Simulation summary

When N in C2221 (at 2 GPa) is calculated with rVV10 (remark: without LO-TO splitting), the top optical phonon is 2322 cm⁻¹. Experimentally, N2 (Pa-3) at ambient pressure has a highest zone-centre phonon of 2328 cm⁻¹ (Raman).

We ran r²SCAN+rVV10 on LuNb6Cl18 in No. 148 (remark: without LO-TO splitting) and found that its top optical phonon is 379 cm⁻¹.

We ran HISS on B2 CoFe (-1.2% (110) biaxial strain) (remark: without LO-TO splitting) and found that its top optical phonon is 303 cm⁻¹.

We ran Stillinger-Weber (force field) on ordered Cd0.8Zn0.2S0.8Se0.2 in No. 160 (remark: without LO-TO splitting) and found that its top optical phonon is 423 cm⁻¹.

We ran SevenNet-0+D3(BJ) (machine-learned potential) on C5H13Cl3N2Mn in No. 4 (remark: without LO-TO splitting) and found that its top optical phonon is 3173 cm⁻¹.

When ordered GaTe0.25Se0.25S0.5 in No. 8 (+2% (100) biaxial strain) is calculated with rVV10 (remark: without LO-TO splitting), the top optical phonon is 303 cm⁻¹.

When In3B2P5 in R-3m is calculated with MACE-MPA-0 (machine-learned potential) (remark: doubtful: it relaxed to a cell whose proportions differ from the given one's by over 8%; without LO-TO splitting), the top optical phonon is 698 cm⁻¹.

When NaSbO2 (sodium antimonite) in No. 15 is calculated with DFT (PBEsol) (remark: without LO-TO splitting), the top optical phonon is 581 cm⁻¹.

We ran MACE-MPA-0 (machine-learned potential) on ordered Al0.25In0.75N in No. 215 (remark: without LO-TO splitting) and found that its top optical phonon is 622 cm⁻¹.

When La2IrAg in R3m is calculated with DFT (PBEsol) (remark: without LO-TO splitting), the top optical phonon is 143 cm⁻¹.

We ran DFT (PBEsol) on AgTaCl6 in No. 148 (at p = 1.5 GPa) (remark: without LO-TO splitting) and found that its top optical phonon is 380 cm⁻¹.

We ran DFT (PBEsol) on ordered Mg0.5Cd0.5Se0.25Te0.75 in No. 42 (remark: without LO-TO splitting) and found that its top optical phonon is 271 cm⁻¹.

When LaYCu2O4 in No. 164 is calculated with DFT (PBEsol) (remark: without LO-TO splitting), the top optical phonon is 717 cm⁻¹.

When ordered CuGa0.5Al0.5Se2 in No. 82 (+5.4% shear, axes [110] and [001]) is calculated with hybrid DFT (HSE06) (remark: without LO-TO splitting), the top optical phonon is 360 cm⁻¹.

When Ti3Co4 in No. 139 is calculated with DFT (PBEsol) (remark: without LO-TO splitting), the top optical phonon is 281 cm⁻¹.

We ran DFT (r2SCAN) on Tm2Cu2O5 in Pna21 (remark: without LO-TO splitting) and found that its top optical phonon is 642 cm⁻¹.

We ran DFT (PBEsol) on CdZn5Se6 in No. 160 (remark: without LO-TO splitting) and found that its top optical phonon is 240 cm⁻¹.

We ran DFT (r2SCAN) on Ca5SnS6 in No. 12 (remark: without LO-TO splitting) and found that its top optical phonon is 261 cm⁻¹.

We ran hybrid DFT (HSE06) on Zr2ZnN in No. 63 (remark: without LO-TO splitting) and found that its top optical phonon is 553 cm⁻¹.

We ran DFT (PBEsol) on V7Zn in No. 139 (remark: without LO-TO splitting) and found that its top optical phonon is 287 cm⁻¹.

When ordered GaP0.25As0.5Sb0.25 in No. 25 is calculated with PET-OMAD-S (machine-learned potential) (remark: without LO-TO splitting), the top optical phonon is 345 cm⁻¹.

We ran MACE-MPA-0+D3(BJ) (machine-learned potential) on NiO2 (nickel dioxide) in No. 166 (remark: without LO-TO splitting) and found that its top optical phonon is 607 cm⁻¹.

We ran PET-OMAD-S (machine-learned potential) on YZrF6 in Fm-3m (remark: without LO-TO splitting) and found that its top optical phonon is 574 cm⁻¹.

We ran r²SCAN+D3(BJ)-ATM on C4H10N4Se2 in No. 14 (remark: without LO-TO splitting) and found that its top optical phonon is 3545 cm⁻¹.

When Y4Rh3Pd in No. 123 is calculated with hybrid DFT (HSE06) (remark: without LO-TO splitting), the top optical phonon is 208 cm⁻¹.

We ran DFT (PBEsol) on ordered ZnS0.2Te0.8 in No. 119 (remark: without LO-TO splitting) and found that its top optical phonon is 264 cm⁻¹.

We ran r²SCAN+rVV10 on CsPHSe3 in No. 12 (remark: has imaginary modes; without LO-TO splitting) and found that its top optical phonon is 834 cm⁻¹.

We ran DFT (r2SCAN) on TlSc(SO4)2 in P-3m1 (remark: has imaginary modes; without LO-TO splitting) and found that its top optical phonon is 1282 cm⁻¹.

When LiO4Cl in No. 121 is calculated with DFT (PBEsol) (remark: without LO-TO splitting), the top optical phonon is 1082 cm⁻¹.

We ran r²SCAN+U on InCrTeO6 in No. 163 (remark: without LO-TO splitting) and found that its top optical phonon is 741 cm⁻¹.

We ran HISS on Zr2AlO in No. 194 (remark: without LO-TO splitting) and found that its top optical phonon is 481 cm⁻¹.

We ran DFT (PBEsol) on BaPtSeO6 in No. 149 (remark: without LO-TO splitting) and found that its top optical phonon is 685 cm⁻¹.